Li₂CoOSe (Pmc2₁) was studied in r²SCAN, where its largest site-resolved magnetic moment equals 2.27 μB, its magnetization equals 0.00 T and its energy of the lowest non-ferromagnetic order relative to the ferromagnetic state equals -72.3 meV per magnetic atom. Within r²SCAN, LiFe₂Al₃ (Pmmm) is found to have a largest site-resolved magnetic moment of 1.99 μB, a magnetization of 0.00 T, a magnitude of the spin polarization at the Fermi level of 0.0 % and an energy of the lowest non-ferromagnetic order relative to the ferromagnetic state of -44.9 meV per magnetic atom. Within r²SCAN, VMnCo₂ (Fm-3m) is found to have a largest site-resolved magnetic moment of 3.36 μB, a magnetization of 1.45 T, a magnitude of the spin polarization at the Fermi level of 74 % and an energy of the lowest non-ferromagnetic order relative to the ferromagnetic state of 110 meV per magnetic atom. MnSO₃F₂ (Cc) was studied in r2SCAN+U, where its largest site-resolved magnetic moment equals 4.11 μB, its magnetization equals 0.00 T and its energy of the lowest non-ferromagnetic order relative to the ferromagnetic state equals -12 meV per magnetic atom. Within r2SCAN+U, Sr₈Mn₈O₂₁ (P2/m) is found to have a largest site-resolved magnetic moment of 3.24 μB, a magnetization of 0.00 T and an energy of the lowest non-ferromagnetic order relative to the ferromagnetic state of -10 meV per magnetic atom. When VI3 (R-3) is measured, the saturation moment per atom is 0.3 μB (magnetization). VI₃ (P6₃/mcm) was studied in r2SCAN+U+rVV10 (remark: the magnetic order is undecided), where its largest site-resolved magnetic moment equals 2.01 μB, its magnetization equals 0.00 T and its energy of the lowest non-ferromagnetic order relative to the ferromagnetic state equals -0.8 meV per magnetic atom. Within r2SCAN+U, Ba3MnRu2O9 (P-3m1) is found to have a largest site-resolved magnetic moment of 4.14 μB and a magnetization of 0.64 T. When LaFeNi4 (alloy, P6/mmm) is measured, the ordered moment is 2.11 μB (for Fe, 20 K, neutron powder diffraction). LaFeNi₄ (Cmmm) was studied in GGA-PBE, where its largest site-resolved magnetic moment equals 2.63 μB, its magnetization equals 0.52 T, its magnitude of the spin polarization at the Fermi level equals 44 % and its energy of the lowest non-ferromagnetic order relative to the ferromagnetic state equals 107 meV per magnetic atom.